First-principles data

formula  space group  system  functional  result  measured
Zr2Ni3CuGa2  P3m1  -  r2SCAN meta-GGA  E above hull 11 meV/atom; cohesive energy 4.92 eV per atom; Fermi-level density of states 0.34 per eV per atom; unrenormalized Sommerfeld coefficient γ0 6.48 mJ/(mol K²); calculated density 8.00 g/cm^3  -
SnNbSe2  P63/mmc  -  r2SCAN meta-GGA  E above hull 23 meV/atom; cohesive energy 4.44 eV per atom; Fermi-level density of states 0.30 per eV per atom; unrenormalized Sommerfeld coefficient γ0 2.80 mJ/(mol K²); calculated density 6.47 g/cm^3; DFT+SOC formation energy -0.753 eV per atom  -
La2CoGeO6  P21/c  -  r²SCAN+U  Cv (T = 50 K) 33 J/(mol K); Cv (T = 100 K) 88 J/(mol K); Cv (T = 200 K) 164 J/(mol K); Cv (T = 298 K) 200 J/(mol K); Cv (T = 600 K) 235 J/(mol K); Cv (T = 1000 K) 244 J/(mol K)  -
Zr2V2GeSi  P4mm  -  PBEsol+DMFT  Sommerfeld parameter γ 7.806 mJ/(mol K²)  -
SrSi7N10  Pc  -  r2SCAN meta-GGA  S_vib at 50 K 14 J/(mol K); S_vib at 100 K 47 J/(mol K); S_vib at 200 K 130 J/(mol K); S_vib at 298 K 214 J/(mol K); S_vib at 600 K 436 J/(mol K); S_vib at 1000 K 639 J/(mol K)  -
ScMnCoGe2  I-4m2  -  r2SCAN meta-GGA  E above hull 55 meV/atom; cohesive energy 4.40 eV per atom; Fermi-level density of states 0.57 per eV per atom; unrenormalized Sommerfeld coefficient γ0 6.70 mJ/(mol K²); calculated density 6.54 g/cm^3  -
La2Rh3IrGe4  P-4m2  -  r2SCAN meta-GGA  E above hull 0.0 meV/atom; cohesive energy 5.63 eV per atom; Fermi-level density of states 0.48 per eV per atom; unrenormalized Sommerfeld coefficient γ0 11.2 mJ/(mol K²); calculated density 9.50 g/cm^3; DFT+SOC formation energy -0.941 eV per atom  -
Sr2AuZn2  Amm2  -  r2SCAN meta-GGA  E above hull 69 meV/atom; cohesive energy 2.40 eV per atom; Fermi-level density of states 0.68 per eV per atom; unrenormalized Sommerfeld coefficient γ0 8.00 mJ/(mol K²); calculated density 6.25 g/cm^3; DFT+SOC formation energy -0.413 eV per atom  -
Pb31SnSe32  Pm-3m  -  r²SCAN+rVV10, harmonic, at constant volume  harmonic heat capacity at 298 K by r2SCAN 1574 J/(mol K)  -
Au3In with Ag on 7 of 18 Au sites  -  -  r2SCAN meta-GGA  relative volume of formation -6.36 %; enthalpy of formation from the elements -0.1517 eV/atom; reaction energy for formation from competing phases -0.0142 eV/atom  -
Sc6Ni5Pd  Cmmm  -  r2SCAN meta-GGA  E above hull 7 meV/atom; cohesive energy 4.83 eV per atom; Fermi-level density of states 0.64 per eV per atom; unrenormalized Sommerfeld coefficient γ0 18.0 mJ/(mol K²); calculated density 5.80 g/cm^3  -
Nb5Pd4P4  I4/m  -  r2SCAN meta-GGA  300 K volume 15.16 Å^3/atom; theoretical density at a temperature of 300 K 8.54 g/cm^3; static-lattice bulk modulus 200 GPa; bulk modulus B at 0 K 196 GPa; bulk modulus B at room temperature 191 GPa; heat capacity Cp at room temperature 303 J/(mol K)  volume = 14.86 Å³/atom (295 K, diffraction)
Ir2Ni  I4/mmm  (001) surface, 5.4 Å film  PBEsol+DMFT  Sommerfeld parameter γ 10.941 mJ/(mol K²)  -
CrPt12Sn3  P4/mmm  -  r2SCAN meta-GGA  E above hull 16 meV/atom; cohesive energy 5.45 eV per atom; Fermi-level density of states 0.76 per eV per atom; unrenormalized Sommerfeld coefficient γ0 28.6 mJ/(mol K²); calculated density 17.89 g/cm^3; DFT+SOC formation energy -0.329 eV per atom  -
MnPtCu2  I-4m2  -  r2SCAN meta-GGA  E above hull 44 meV/atom; cohesive energy 4.51 eV per atom; Fermi-level density of states 0.24 per eV per atom; unrenormalized Sommerfeld coefficient γ0 2.28 mJ/(mol K²); calculated density 11.88 g/cm^3; DFT+SOC formation energy -0.324 eV per atom  -
HfAu2  I4/mmm  -  r2SCAN meta-GGA  S_vib at 50 K 22.8 J/(mol K); S_vib at 100 K 58.8 J/(mol K); S_vib at 200 K 105.9 J/(mol K); S_vib at 298 K 134.7 J/(mol K); S_vib at 600 K 186.3 J/(mol K); S_vib at 1000 K 224.4 J/(mol K)  -
TaTi2Fe3Co3Si3  Imm2  -  PBEsol+DMFT  Sommerfeld parameter γ 80.36 mJ/(mol K²)  -
Mg3HgS4  Pmn2_1  -  r2SCAN meta-GGA  Cv (T = 50 K) 47.2 J/(mol K); Cv (T = 100 K) 97.6 J/(mol K); Cv (T = 200 K) 156.8 J/(mol K); Cv (T = 298 K) 177.6 J/(mol K); Cv (T = 600 K) 193.6 J/(mol K); Cv (T = 1000 K) 197.6 J/(mol K)  -
Ti4W2Ga3C3  C2/c  -  r2SCAN meta-GGA  E above hull 0.0 meV/atom; cohesive energy 6.16 eV per atom; Fermi-level density of states 0.31 per eV per atom; unrenormalized Sommerfeld coefficient γ0 8.9 mJ/(mol K²); calculated density 8.38 g/cm^3; DFT+SOC formation energy -0.651 eV per atom  -
Nb3CN2  Cm  -  PBEsol+DMFT  Sommerfeld parameter γ 6.546 mJ/(mol K²)  -
RuIr2Co (100)  I4/mmm  5.6 Å film  PBEsol+DMFT  Sommerfeld parameter γ 16.356 mJ/(mol K²)  -
VNiGa  P-6m2  -  PBEsol+DMFT  Sommerfeld parameter γ 15.741 mJ/(mol K²)  -
Ni7Mg  Fm-3m  -1% biaxial strain in the (001) plane  PBEsol+DMFT  Sommerfeld parameter γ 103.20 mJ/(mol K²)  -
BaHgGe2O6  P-1  -  PET-MAD, harmonic, at constant volume, on a structure that the potential relaxed and DFT didn't  constant-volume heat capacity CV at 298 K (MLIP, harmonic approximation) 192 J/(mol K)  -